## Li4NCl [R-3m], -1.5% biaxial strain in the (10-10) plane
PBEsol results
volume: 12.0 Å³ per atom

## Tl2Hg3Te4 [C2/c]
HSE06 results
calculated least direct gap: 1.31 eV
calculated band gap with spin-orbit coupling: 1.12 eV
experiment: optical gap 0.9 eV (at an unstated temperature)

## Na10EuSn12 [I-43m]
r2SCAN results
elastic constant (C11): 34.6 GPa
elastic constant (C12): 17.9 GPa
elastic constant (C44): 16.2 GPa

## Rb2CrBr2Cl2 [Cmce, No. 64]
r²SCAN+U+rVV10 results
energy above hull: 0.0 meV/atom
density: 3.55 g/cm³

## diantimony triselenide [P21/c, No. 14]
r²SCAN+rVV10 results
remark: without LO-TO splitting
highest zone-center phonon frequency: 234 cm⁻¹
experiment: Sb2Se3 (orthorhombic Pbnm, Pnma): highest zone-centre phonon 213.3 cm⁻¹ (single crystal, Raman spectroscopy)

## V6SbP [P4222, No. 93]
r2SCAN results
volume: 14.3 Å³ per atom

## Fm-3m PrH2(111) on P-4m2 AlInAs2(112) [zincblende (110)]
r²SCAN+rVV10 with HSE06 band edges results
remark: this method failed a lab check: a barrier's change between two metals on one substrate; 4f levels left out
electron barrier: 0.30 eV
hole barrier: 1.10 eV

## C2H10Ce2F10N2 [C2/c, No. 15]
r²SCAN+rVV10 results
elastic constant (C11): 72.8 GPa
elastic constant (C12): 47.5 GPa
elastic constant (C13): 29.8 GPa
elastic constant (C22): 97.8 GPa
elastic constant (C23): 46.2 GPa
elastic constant (C33): 142 GPa

## KAgGaF6 (potassium silver gallium fluoride) [C2, No. 5]
r2SCAN results
effective density of valence states at 300 K: 4.4e+20 per cm³
distance to the next valence band of its spin: 1.03 eV
distance to the valence top of the other spin: 0.33 eV

## InGa3As3P [R3m, No. 160]
PBEsol results
volume: 23.4 Å³ per atom

## zirconium phosphite [P-3, No. 147], mobile holes (h⁺)
r²SCAN with spin–orbit coupling results
Seebeck coefficient at 900 K (doping 1e+18 per cm³): 777 μV/K
Seebeck coefficient at 900 K (doping 1e+19 per cm³): 579 μV/K
Seebeck coefficient at 900 K (doping 1e+20 per cm³): 381 μV/K
Seebeck coefficient at 900 K (doping 1e+21 per cm³): 186 μV/K

## W2O3(PO4)2 [Pnma, No. 62], Cu_i
HSE06 results
remark: further charges may be stable
transition level above valence band (+2/+1): 2.22 eV
transition level below conduction band (+2/+1): 1.74 eV

## Rb2PbThSe4 (rubidium lead thorium selenide) [P2/m, No. 10]
r²SCAN+rVV10 results
mean on site force constant (Rb): 33 N/m
mean on site force constant (Pb): 55 N/m
mean on site force constant (Th): 157 N/m
mean on site force constant (Se): 73 N/m

## sulfur tetrabromide [Ama2, No. 40]
r²SCAN+rVV10 results
nearest neighbours (S–Br): 2.24 Å
nearest neighbours (Br–Br): 2.82 Å

## Nb2SiSe4 [P21/c]
r²SCAN+rVV10 results
electron mass (along a): 0.33 m_e
electron mass (along b): 0.55 m_e
electron mass (normal to the ab plane): 1.9 m_e

## YGaH6 (yttrium gallium hydride) [R-3m, No. 166], +1% biaxial strain in the (0001) plane
HISS results
lowest optical phonon at the zone centre (negative if imaginary): -673.3 cm⁻¹

## Ni8Ge2As [C2/m, No. 12]
r2SCAN results
interband ε2 (3 eV): 9.2
interband ε2 (5 eV): 8.6

## intermetallic MoNi4 [I4/m, No. 87], -1.5% biaxial strain in the (001) plane
LDA results
volume: 10.8 Å³ per atom
experiment: unstrained MoNi4 (I4/m): volume 11.66 Å³/atom (diffraction)

## Mo3PtCuN (molybdenum platinum copper nitride) [P213, No. 198]
r2SCAN results
mean Bader charge (Mo): 0.95 e
mean Bader charge (Pt): -1.21 e
mean Bader charge (Cu): -0.11 e
mean Bader charge (N): -1.51 e

## CaF2 [Pnma], F vacancy, site 4c at 0.48 0.25 0.84
r²SCAN with HSE06 band edges results
zero phonon line (hole capture at charge 0): 7.39 eV
relaxation energy (hole capture at charge 0): 1.84 eV
mean phonon energy (hole capture at charge 0): 40 meV
lower bound on the Huang Rhys factor (hole capture at charge 0): 45.9
classical barrier to nonradiative capture (hole capture at charge 0): 4.19 eV
emission peak if radiative (hole capture at charge 0): 5.55 eV

## Ba3GaS4Cl [Pnma, No. 62], gap: HSE06, wavelength: 193, period: 100, width: 30, height: 150
an index that was given by hand results
remark: with an index that was given by hand
wire-grid transmittance at 193 nm: 28 %
film's refractive index n at 193 nm: 2.21
film's extinction coefficient k at 193 nm: 1.16

## TeSO4 [C2/c]
r2SCAN results
remark: doubtful: it includes the strain energy of another functional's geometry
formation energy: -1.06 eV per atom

## WC [F-43m]
PBEsol results
remark: doubtful: two programs disagree under PBEsol
reflectance at 589 nm: 54.97 %
extinction coefficient at 589 nm: 3.290

## LuSbO4 [C2/c, No. 15]
SevenNet-l3i5 (machine-learned potential) results
formation energy: -2.40 eV per atom